First-principles data

We ran DD-RSH-CAM on Al on the Si site in HP2-silicon(IV) sulfide (4e Wyckoff site, (x, y, z) = (0.37, 0.13, 0.0)) and found that its transition level above valence band (+1/0) is 0.56 eV, its transition level below conduction band (+1/0) is 4.13 eV, its transition level above valence band (0/-1) is 1.16 eV and its transition level below conduction band (0/-1) is 3.53 eV. When RbAmGeS4 (space group P2_1) is calculated with r2SCAN+rVV10, the volume is 26.6 Å³/atom. We ran hybrid DFT (HSE06) on BaZrSeS2 (space group P4/mmm) and found that its calculated least direct gap is 1.35 eV and its calculated band gap with spin-orbit coupling is 0.98 eV. When holes in palmierite (lead potassium sulfate) is calculated with HSE06 + SOC, the Seebeck coefficient at 300 K (doping 1e+18 per cm³) is 718 μV/K, the Seebeck coefficient at 300 K (doping 1e+19 per cm³) is 520 μV/K, the Seebeck coefficient at 300 K (doping 1e+20 per cm³) is 322 μV/K and the Seebeck coefficient at 300 K (doping 1e+21 per cm³) is 128 μV/K. We ran DFT (r2SCAN) on the 119Sn Mössbauer spectrum of LaNiPtSn2 (space group P4/nmm) and found that its mean isomer shift against CaSnO3 or SnO2 is 1.69 mm/s. We ran DFT (r2SCAN) on HfTiCSe (space group P6_3mc) and found that its colour CIELAB (L*) is 69, its colour CIELAB (a*) is 5, its colour CIELAB (b*) is 9 and its colour CIELAB (C*) is 10. We ran r2SCAN+rVV10 on amorphous In48Sn45Ga7 oxide (remark: a learned potential made the glass) and found that its electronic dielectric constant is 4.37 and its static dielectric constant is 14.8. When FeSb4O12 (space group P1) is calculated with r2SCAN+U, the energy above hull is 114 meV/atom, the density is 5.93 g/cm³ and the formation energy with spin-orbit coupling is -1.413 eV/atom. In the lab, TaCo3 (R-3m) shows a volume of 12.21 Å³/atom (diffraction). When TaCo3 (space group R-3m) is calculated with DFT (r2SCAN), the volume is 11.7 Å³/atom. We ran DFT (r2SCAN) on ScZrFe2Ge2C (space group Cm) and found that its elastic constant (C11) is 260 GPa, its elastic constant (C12) is 97.5 GPa, its elastic constant (C13) is 64.0 GPa, its elastic constant (C22) is 227 GPa, its elastic constant (C23) is 114 GPa and its elastic constant (C33) is 210 GPa. When Li3BeGeP3 (space group Cm) is calculated with DFT (r2SCAN), the calculated band gap is 0.93 eV. As measured, ThOSe (P4/nmm) has a band gap of 1.65 eV (single crystal, single-crystal optical absorption). When thorium oxide selenide (space group P4/nmm) is calculated with DFT (PBE), the calculated least direct gap is 0.80 eV. We ran r2SCAN+rVV10 on As2TeSe2 (space group C2/m) (at 300 K) and found that its lattice thermal conductivity (a) is 0.62 W/(m K), its lattice thermal conductivity (b) is 2.7 W/(m K) and its lattice thermal conductivity (c) is 0.83 W/(m K). In experiments on YFeAl (MgZn2 type, P63/mmc), the saturation moment per atom is 0.033 μB. When YFeAl (space group Amm2) is calculated with DFT (r2SCAN), the magnetic moment is 0.23 μB/atom. We ran DFT (r2SCAN) on TbMnSi (space group P4/nmm) (remark: 4f moments left out) and found that its magnetic moment is 0.00 μB/atom. We ran DFT (r2SCAN) on ErGa6 (space group P4/nbm) and found that its interband ε2 (3 eV) is 29 and its interband ε2 (5 eV) is 6.0.